Calculated properties

Sc(AsF6)F2 (space group P42/m) by r2SCAN+rVV10 → calculated direct band gap 6.31 eV
half-Heusler zirconium nickel tin (space group F$\bar{4}$3m) by vdW-DF2 → calculated direct band gap 0.89 eV [expt.: smallest direct gap = 1.0 eV (half-Heusler, single crystal, optical reflectivity with Kramers-Kronig analysis)]
Rb2MgZnP2 (space group Ibam) by HSE06 hybrid DFT → calculated direct band gap 1.88 eV, bandgap calculated with spin–orbit coupling (SOC) 1.80 eV
CsCaTmCl$_{6}$ (space group P312) by r2SCAN+rVV10 (remark: 4f levels left out) → calculated direct band gap 6.29 eV
KInSe2 (space group C2/c), on the r2SCAN+rVV10 structure by G₀W₀@HSE06 → calculated direct band gap 3.31 eV [expt.: KInSe2 (C2/c): band gap = 2.71 eV (film, UV/visible spectroscopy)]
Rb3Ta2AsS11 (space group Cc) by HSE06 hybrid DFT → calculated direct band gap 2.93 eV [expt.: optical gap = 2.21 eV (powder, electronic absorption spectroscopy)]
Rb$_{2}$K$_{3}$CuAs$_{2}$ (space group P6$_{3}$/mmc) by HSE06 hybrid DFT → calculated direct band gap 1.00 eV, bandgap calculated with spin–orbit coupling (SOC) 0.81 eV
SrSc(PO$_{4}$)$_{2}$ (space group C2/m) by HSE06 hybrid DFT → calculated direct band gap 2.34 eV
Ni$_{3}$SnS$_{4}$ (space group C2) by HSE06 hybrid DFT → calculated direct band gap 1.23 eV
Ga2Sn2S5 (space group Pna21) by B3LYP → calculated direct band gap 3.15 eV
(H$_{3}$O)Fe(AsF$_{6}$)$_{2}$F (space group Pnma) by HSE06 hybrid DFT → calculated direct band gap 3.29 eV
AgPdF$_{4}$ (space group C2/m) by HSE06 hybrid DFT → calculated direct band gap 1.53 eV
triclinic C10H18AgN3O6 (space group P-1, #2) by HSE06 hybrid DFT → calculated direct band gap 2.00 eV, bandgap calculated with spin–orbit coupling (SOC) 2.00 eV
Rb$_{3}$BiV$_{2}$O$_{8}$ (space group P$\bar{3}$m1) by HSE06 hybrid DFT → calculated direct band gap 4.65 eV, bandgap calculated with spin–orbit coupling (SOC) 4.06 eV, calculated minimum vertical band gap in the presence of SOC 4.06 eV
Ca$_{2}$CeZrP$_{4}$ (space group P2/m) by HSE06 hybrid DFT → calculated direct band gap 0.39 eV, bandgap calculated with spin–orbit coupling (SOC) 0.38 eV, calculated minimum vertical band gap in the presence of SOC 0.38 eV
LiBaClF2 (space group Cmcm) by HSE06 hybrid DFT → calculated direct band gap 7.73 eV, bandgap calculated with spin–orbit coupling (SOC) 7.72 eV